CuBeP (space group F-43m) by HSE06 -> E_form -0.18 eV per atom
stishovite (SiO₂) (space group P4₂/mnm) by r2SCAN -> computed band-gap energy 6.50 eV [measured: optical gap = 8.75 eV (single crystal, 290 K, optical absorption threshold)]
beta-K2SO4-type Ba₂SiO₄ by r2SCAN -> magnetic moment per atom 0.00 μ_B/atom
beta-Si3N4 (space group P63/m) by HSE06 -> computed E_g^dir 6.00 eV [measured: Si3N4 (cubic spinel, Fd-3m): band gap = 4.8 eV (powder, soft X-ray absorption and emission spectroscopy)]
TaMg₂LuN₄ (space group P2/c) by G0W0 with spin-orbit coupling -> computed band-gap energy 1.79 eV
CdTe by SCAN -> volume per atom 34.5 Å³/atom [measured: volume = 34.01 Å³/atom (diffraction)]
Al₅GaAs₆ (space group P3m1) by PBE (remark: doubtful) -> static dielectric constant ε_0 12.4
Be₂BaN₂ (space group I4/mcm) by PBEsol -> wavenumber of the lowest-lying optical phonon at the Brillouin zone centre (negative if imaginary) 85.00 cm⁻¹, average κ_L at room temperature 11.68 W/(m K), lattice contribution to the thermal conductivity normal to the c axis at room temperature 15.15 W/(m K), lattice thermal conductivity parallel to c (300 K) 4.721 W/(m K), mean phonon thermal conductivity κ_ph at room temperature, excluding phonon-isotope scattering 11.73 W/(m K)
fourfold-coordinated O adjacent to Sn and Nb in HfO₂ at Δμ(O) = −3 eV by VASP (PBEsol, Makov-Payne) (remark: Fermi level 2 eV below the conduction edge) -> defect formation energy -0.110 eV
CrRbI₃ (space group P1̄) by r2SCAN -> ρ 4.05 g/cm3, E_compound − E_competing phases 25 meV per atom, cohesive energy per atom 2.64 eV per atom
cubic BAs, (001) biaxial strain, ε = -1.2% by GFN1-xTB (tight binding) -> directionally averaged hole effective mass (harmonic mean) 0.204 m_e, E_strain 3.890 meV per atom, mean biaxial stress (tension positive) -4.064 GPa
SrCO₃ (space group R3m) by r2SCAN -> computed E_g^dir 5.34 eV
ReTa (space group P4/nmm) by PBEsol -> ρ 19.08 g/cm3, avg. NN distance r_NN 2.724 angstrom, unit-cell parameter a 3.161 angstrom, lattice parameter c 6.397 angstrom, mean distance d_avg of the 8 nearest atoms from the Re site 2.732 angstrom
α-MgH₂ (space group P4₂/mnm), applied [001]–[100] shear of +4.5% by GW (G0W0 from LDA) -> computed direct gap E_g,dir 6.351 eV
LiZnVO4 (space group Cmcm) by r2SCAN -> ρ 3.96 g/cm3, E_compound − E_competing phases 87 meV per atom, cohesive energy per atom 4.96 eV per atom [measured: LiZnVO4 (spinel, Fd-3m): density = 4.34 g/cm³ (high-pressure spinel form, X-ray density)]
Pt₄NiLa (space group P6̄m2) by PBE -> bulk modulus 172 GPa
CsSrSb (space group P4/nmm) by r2SCAN+rVV10 -> ρ 4.02 g/cm3, E_compound − E_competing phases -48 meV per atom, cohesive energy per atom 2.84 eV per atom
LiAlF4 (space group Cmcm) by r2SCAN -> ρ 2.79 g/cm3, E_compound − E_competing phases 53 meV per atom, cohesive energy per atom 5.05 eV per atom
wurtz-kesterite SnZnLi₂S₄ by HSE06 -> computed E_g^dir 3.38 eV [measured: band gap = 2.87 eV (powder, diffuse reflectance)]
Fe₂SeI₄ (space group C2) by PBE -> E_form -0.17 eV per atom
ordered Sc₀.₅Ga₀.₅N (space group R3m) by PET-OMat-S (machine-learned potential) -> average κ_L at room temperature 48.62 W/(m K), lattice contribution to the thermal conductivity normal to the c axis at room temperature 54.84 W/(m K), lattice thermal conductivity parallel to c (300 K) 36.16 W/(m K), mean phonon thermal conductivity κ_ph at room temperature, excluding phonon-isotope scattering 50.15 W/(m K)
ReV₆Ge (space group Pm3̄) by r2SCAN -> volume per atom 13.5 Å³/atom
Rb2Al2O(BO3)2 (space group P-31c) by r2SCAN -> computed band-gap energy 5.15 eV
BePt₂ (space group I4/mmm) by PBEsol -> E_form -0.58 eV per atom
MgNa₂H₄ (space group I4/mmm) by DD-r2SCANH -> E_g^dir − E_g (DD-r2SCANH) 0.54 eV
Ag₄AsO₄Cl (space group I4̄) by HSE06 -> computed E_g^dir 1.87 eV
CuCd (space group Pm-3m) by LAK -> volume per atom 17.1 Å³/atom
PbMoO4 (space group P4/nbm) by r2SCAN+rVV10 -> volume per atom 14.6 Å³/atom [measured: PbMoO4 (I41/a): volume = 14.88 Å³/atom (diffraction)]
OsWNbB (space group Cmc2₁) by r2SCAN -> ρ 14.95 g/cm3, E_compound − E_competing phases 106 meV per atom, cohesive energy per atom 7.51 eV per atom, electronic density of states at the Fermi level N(E_F) 0.22 per eV per atom
rock-salt TiC (space group Fm3̄m) by PBE -> volume per atom 10.2 Å³/atom [measured: volume = 10.13 Å³/atom (diffraction)]
Al₂ZnSiP₄ (space group Pmc2₁) by r2SCAN+rVV10 (remark: without LO-TO splitting) -> highest optical phonon frequency at Γ 501 cm⁻¹
CaLi₂Si (space group P4/mmm), (110) surface, 10.0 Å thin film by PW91 (remark: doubtful) -> mean density of states in a window of roughly ±0.2 eV centred on E_F 0.868 states/eV per atom